First-principles data

Q: What does HSE06 give for NiCoTeO6 (space group P42nm)?
A: The theoretical band gap is 0.75 eV.

Task: estimate the r2SCAN+D3(BJ) result for a sheet of MoReS3Se (space group P2/m) (4 layers).
Answer: cleavage energy 0.53 J/m2

Q: What does r2SCAN give for gallium antimonate (space group Pnc2) (ISPIN = 1)?
A: The energy of formation is -1.77 eV/atom.

Q: What does r2SCAN give for the 119Sn Mössbauer spectrum of Cu5Au7Sn (space group Imm2)?
A: The isomer shift against CaSnO3 or SnO2 (Sn) is 2.90 mm/s, the quadrupole splitting (Sn) is 0.57 mm/s, the field gradient Vzz (Sn) is -6.21 ×10²¹ V/m² and the field gradient's asymmetry (Sn) is 0.82.

Q: What does r2SCAN+rVV10 give for Rb2Pt3S4 (space group Fmmm)?
A: The mean phonon frequency (Rb) is 67 cm-1, the mean phonon frequency (Pt) is 113 cm-1 and the mean phonon frequency (S) is 275 cm-1.

Q: What does r2SCAN give for Cu2HfTeSe2 (space group C2/m)?
A: The volume is 21.9 Å³/atom.

As measured, LiCrGe2O6 (P21/c) has an ordered moment of 2.33 μB (for Cr).
Task: estimate the rev-vdW-DF2 result for clinopyroxene LiCrGe2O6 (space group P21/c).
Answer: spin moment of Cr 2.30 μB

Task: estimate the r2SCAN result for Ti4Nb3Sn (space group P4/mmm).
Answer: unscreened plasma energy of free electrons 3.08 eV, least unscreened plasma energy over polarisations 2.62 eV, lowest plasmon 18.47 eV, plasmonic quality −ε1/ε2 at 633 nm 0.20, sunlight absorbed by an opaque piece 38 % and daylight through a 10 nm film 24 %

Q: What does r2SCAN give for AgAu5Si (space group P4/mmm)?
A: The elastic constant (C11) is 166 GPa, the elastic constant (C12) is 118 GPa, the elastic constant (C13) is 119 GPa, the elastic constant (C33) is 178 GPa, the elastic constant (C44) is 34.8 GPa and the elastic constant (C66) is 23.2 GPa.

Task: estimate the r2SCAN+rVV10 with HSE06 band edges result for phosphorus-site nitrogen (N_P) in BaP3 (space group C2/m) (lattice site 8j, frac. coords. 0.08 0.27 0.71, grown under conditions where the defect forms most readily).
Answer: formation energy with Fermi level in mid gap 1.35 eV

Task: estimate the HSE06 result for CsNaPtH6 (space group P312).
Answer: theoretical least direct gap 5.27 eV, theoretical band gap with spin-orbit coupling 4.86 eV and theoretical least direct gap with spin-orbit coupling 5.06 eV

In experiments on LiClO4 (Pnma), the formation enthalpy is -0.65768 eV/atom (298.15 K).
Task: estimate the r2SCAN+rVV10 result for lithium perchlorate (space group Cmcm).
Answer: energy of formation -0.69 eV/atom

In experiments on WS2 (P63/mmc), the volume is 17.68 Å³/atom (diffraction).
Q: What does r2SCAN+D4 give for 2H-tungsten disulfide (space group P63/mmc)?
A: The volume is 18.2 Å³/atom.

Task: estimate the r2SCAN result for LiGdSi2 (space group Pnma).
Answer: mean Bader charge (Li) 0.84 e, mean Bader charge (Gd) 1.47 e and mean Bader charge (Si) -1.16 e

Q: What does r2SCAN give for YV5Co3 (space group P-3m1) (remark: the magnetic order is undecided)?
A: The largest atomic moment is 2.02 μB, the magnetisation is 0.26 T and the size of the spin polarisation at Fermi level is 14 %.

Task: estimate the r2SCAN shifted to the HSE06 gap+SOC result for Ca4BiNTe (space group Cmcm).
Answer: refractive index at long wavelengths 2.75, electronic permittivity 7.58, refractive index at 589 nm 3.19, birefringence at long wavelengths 0.098, birefringence at 589 nm 0.074 and onset of direct absorption at 1 per μm 1.46 eV

Q: What does r2SCAN give for W3Ir5 (space group Cmmm)?
A: The width of hyperbolic range is 0.00 eV and the mean interband ε2 from 800 to 2500 nm is 68.

Task: estimate the PET-OMAD-S (machine-learned potential) result for YIn5AlN7 (space group R3m) (+1% equibiaxial strain in (0001)).
Answer: volume 12.4 Å³/atom

Q: What does r2SCAN+U with the gap of HSE06, with independent particles give for CrTiNbO6 (space group P42nm)?
A: The film's extinction coefficient k at 365 nm is 0.02 and the film's refractive index n at 365 nm is 2.77.

Task: estimate the r2SCAN with HSE06 band edges result for scandium-site zirconium (Zr_Sc) in Sm2CoScO6 (space group P21/c) (at the allowed chemical potentials that minimize its formation energy) (remark: further charges may be stable).
Answer: formation energy with Fermi level in mid gap 0.25 eV

Task: estimate the HSE06 result for neptunium trihydride (space group P-3m1).
Answer: net moment 0.00 μB/atom

Task: estimate the r2SCAN result for Ti4Ni2P3 (space group Amm2).
Answer: volume 13.1 Å³/atom

When NbIr3 (Pm-3m) is measured, the volume is 14.75 Å³/atom (diffraction).
Task: estimate the PET-OMat-S (machine-learned potential) result for NbIr3 (space group P63/mmc).
Answer: volume 15.2 Å³/atom

Q: What does r2SCAN+rVV10 give for Pnma GdGaO3(001) on Fm-3m PrN(100)?
A: The work of separation is 1.00 J/m², the shortest distance across is 2.33 Å and the interface dipole is 0.19 eV.